Simulation summary

Formula  Symmetry  Case  observed  Method  Electronic heat capacity coefficient γ [mJ/(mol K²)]
D022 niobium trialuminide (NbAl3)  -  ε_biax = -0.8% in the (110) plane  -  PBEsol+DMFT  1.592
MoSi2-type Ti2Pd  I4/mmm  +1.5% shear strain between [100] and [001]  -  PBEsol+DMFT  5.091
Co2IrNi  #123  -  -  PBEsol+DMFT  45.00
nickel monophosphide (NiP)  #63  -  -  PBEsol+DMFT  2.066
Ti2GeC  R-3m  -  Ti2GeC (P63/mmc): Sommerfeld coefficient 4.8 mJ/(mol K²) (at low temperatures, from the heat capacity)  PBEsol+DMFT  6.348
Zr8Co4SnSb3  #8  -  -  PBEsol+DMFT  32.56
CoAu2CuIn2  #156  -  -  PBEsol+DMFT  15.948
Ba2Sr2RhAu  #115  -  -  PBEsol+DMFT  1.422